DFT results

Q: What does DFT-r2SCAN give for MoCoB3 (Cmcm)?
A: The shear modulus is 186 GPa, the Young's modulus is 467 GPa, the Poisson ratio is 0.26, the density is 7.49 g/cm³, the hydrostatic bulk modulus is 320 GPa and the universal anisotropy index is 0.03.

Task: estimate the r2SCAN+rVV10 result for C2H3N3O4SZn (P-1).
Answer: elastic constant (C11) 50.4 GPa, elastic constant (C12) 27.6 GPa, elastic constant (C13) 22.8 GPa, elastic constant (C22) 43.8 GPa, elastic constant (C23) 25.2 GPa and elastic constant (C33) 49.6 GPa

Task: estimate the r2SCAN+rVV10 result for manganese selenide (100) on a manganese sulfide (100) substrate.
Answer: work of separation 1.01 J/m², shortest distance across 2.63 Å and interface dipole 0.303 eV

Task: estimate the DFT-r2SCAN result for Ti6NbMo2 (P-3m1).
Answer: wavelength (dip in reflectance) 400 nm and reflectance (dip in reflectance) 52 %

Task: estimate the r2SCAN+U result for La2CoMnO6 (R-3) (evaluated at temperature T = 600 K).
Answer: frequency below which heat is carried in 100 nm grains (50%) 117 cm-1 and frequency below which heat is carried in 100 nm grains (90%) 484 cm-1

Q: What does B3LYP give for KCoO2 (P4/nmm) (-1% biaxial strain in the (001) plane) (remark: not the ground state)?
A: The lowest optical phonon at the zone centre (negative if imaginary) is 104.5 cm⁻¹.

Task: estimate the DFT-r2SCAN result for CaNi3Se4 (R-3m).
Answer: largest atomic moment 1.30 μB and magnetisation 0.00 T

Q: What does DFT-HSE06 give for KLiU2S5 (I4/mcm)?
A: The theoretical least direct gap is 1.85 eV.

Task: estimate the optB88-vdW result for tungstenite (WS2) (P6_3/mmc) (+1% [11-20] uniaxial strain).
Answer: volume 19 Å³ per atom
Experimentally, unstrained WS2 (P63/mmc) has a volume of 17.68 Å³/atom (diffraction).

Task: estimate the DFT-r2SCAN result for Ni2Zn (Immm).
Answer: density of states within about 0.2 eV of the Fermi level 1.147 states/eV per atom and mean Fermi velocity 2.605 10⁵ m/s

Task: estimate the r2SCAN+U result for Magnéli phase Ti6O11.
Answer: bulk over shear modulus 2.12, longitudinal sound speed 8.73 km/s, transverse sound speed 4.70 km/s, mean sound speed 5.24 km/s, Debye temperature 710 K and minimum lattice thermal conductivity 2.1 W/(m K)

Task: estimate the r2SCAN+rVV10 result for the (310) facet of K2AuSb (Cmcm) (top layer Sb, then 2 K, from the bulk band edges).
Answer: surface ionization energy 3.0 eV